Simulation summary

Cs5CoSeO2 [P4/mmm]; MS1; average volume per atom 37.5 Å³ per atom
K2PbBr4 [C2/m]; PET-MAD-S 1.6 (machine-learned potential); average volume per atom 36.3 Å³ per atom
V3Ge0.5As0.5 [Pm-3n], random alloy; r2SCAN; average volume per atom 13.2 Å³ per atom
LaZn5Al7 [Imm2]; r2SCAN; average volume per atom 16.8 Å³ per atom
Hf6CO [P-31c]; r2SCAN; average volume per atom 17.7 Å³ per atom
Sc4C2P [Cmcm]; r2SCAN; average volume per atom 15.7 Å³ per atom
C18H16N4O2S [P1]; r2SCAN+rVV10; average volume per atom 9.3 Å³ per atom [measured: volume = 9.73 Å³/atom (150 K, diffraction)]
YOsGe3 [I4mm]; vdW-DF3-opt1; average volume per atom 19.0 Å³ per atom
Ta3B2P [P63/mmc]; r2SCAN; average volume per atom 13.3 Å³ per atom
BiTe [Fm-3m]; GFN1-xTB (tight binding); average volume per atom 30.6 Å³ per atom [measured: volume = 33.85 Å³/atom (diffraction)]
ZrRh4Al5 [P4/mmm]; r2SCAN; average volume per atom 14.3 Å³ per atom
Nb4Fe4Si7 [I4/mmm]; r2SCAN; average volume per atom 13.2 Å³ per atom
InY2Pd3 [P4/mmm]; PET-OMat-S (machine-learned potential); average volume per atom 20.5 Å³ per atom
VRu2MoN4 [P3m1]; PET-OMat-S (machine-learned potential); average volume per atom 9.9 Å³ per atom
Ta2Cr3Mn [R-3m]; r2SCAN; average volume per atom 13.4 Å³ per atom
InCr5S8 [C2/m]; r2SCAN; average volume per atom 18.4 Å³ per atom
CaNi2Si2N [I4/mmm]; MACE-MPA-0 (machine-learned potential); average volume per atom 13.9 Å³ per atom
Ba6Sr3Pb3Cu6Sn6Sb2S32 [P1]; HSE06; average volume per atom 25.8 Å³ per atom
Ni3PdSi8 [Pm-3m]; MS0; average volume per atom 13.8 Å³ per atom
Rh2CuAl3 [Cmmm]; r2SCAN+rVV10; average volume per atom 13.1 Å³ per atom
In2BiSb [P21/m]; PBEsol; average volume per atom 28.3 Å³ per atom
MoAg4 [I4/m]; EAM (force field); average volume per atom 17.2 Å³ per atom
BaSr2O3 [Immm], Immm order; r2SCAN+D4; average volume per atom 18.4 Å³ per atom
Ir2ZnB2 [I4/mmm]; r2SCAN; average volume per atom 11.1 Å³ per atom [measured: volume = 11.08 Å³/atom (diffraction)]